- wilkmanite (trinickel tetraselenide): G0W0 from r²SCAN electron inelastic mean free path λ at 5 eV in the G0W0 approximation 2.2 nm, inelastic lifetime τ of 2 eV holes in the G0W0 approximation 4.6 fs, hot-hole inelastic mean free path λh at 2 eV from one-shot GW 0.5 nm
- PNO (Cc), +3% biaxial strain in the (001) plane, other dimensions held: vdW-DF-C09 calculated electronic band gap 4.80 eV
- ordered Mg0.75Zn0.25Te (No. 215), mobile holes (h⁺): HSE06 + SOC Seebeck coefficient S at room temperature and doping concentration 1e+18 cm⁻³ 521 μV/K, Seebeck coefficient S at room temperature and doping concentration 1e+19 cm⁻³ 325 μV/K, Seebeck coefficient S at room temperature and doping concentration 1e+20 cm⁻³ 146 μV/K, Seebeck coefficient S at room temperature and doping concentration 1e+21 cm⁻³ 43 μV/K
- Lu4Ba3O9 (No. 146), +0.75% [1-100]/[0001] shear strain: HSE06 calculated electronic band gap 5.00 eV [measured: unstrained Lu4Ba3O9 (R3): band gap 5.64 eV (powder, diffuse reflectance)]
- YPbRbCl6 (No. 163): r²SCAN+rVV10 shifted to the HSE06 gap n(E ⊥ c) at 589 nm 1.79, real part of the refractive index for E ∥ c at 589 nm 1.74
- KI2 (R-3m): optPBE-vdW volume 54.3 Å³ per atom
- ordered Ba0.5Ca0.5P2O6 (No. 14): r2SCAN enthalpy of formation -2.73 eV per atom
- ordered Ga0.4Al0.6P0.8As0.2 (No. 44), at a pressure of 2 GPa: HSE06 volume 20.5 Å³ per atom
- FeAsTe (No. 14): GW (G0W0 from r²SCAN) calculated electronic band gap 0.99 eV
- Tl5Sn3Br12 (P-62m): r²SCAN+rVV10 elastic stiffness constant C11 27.1 GPa, elastic stiffness constant C12 15.3 GPa, elastic stiffness constant C13 15.9 GPa, elastic stiffness constant C33 30.2 GPa, elastic stiffness constant C44 5.6 GPa
- PbSr2SiCl2 (No. 15): HSE06 Debye temperature from elastic constants 165.4 K
- VMgKBr6 (No. 15): HSE06 magnitude of the largest V magnetic moment within atomic spheres 1.84 μB
- GeAsSe(001) with a 4H SiC(11-20) overlayer: r²SCAN+rVV10 ideal work of separation (W_sep) 1.01 J/m2, shortest film–substrate distance 2.06 Å, potential step due to the interface dipole 0.625 eV
- InAlGaB2N5 (No. 8): LDA enthalpy of formation -0.86 eV per atom
- C4H10N2S (No. 14): r²SCAN+rVV10 energy above the hull (EAH) 131 meV/atom, atomisation energy per atom 4.08 eV per atom, ρ 1.31 g/cc
- C6H7BrO3 (No. 19), oxygen-site chlorine: HSE06 transition level ε(0/+1) measured from the VBM 1.26 eV, transition level ε(0/+1) measured down from the CBM 4.11 eV, transition level ε(-1/0) measured from the VBM 2.37 eV, transition level ε(-1/0) measured down from the CBM 3.00 eV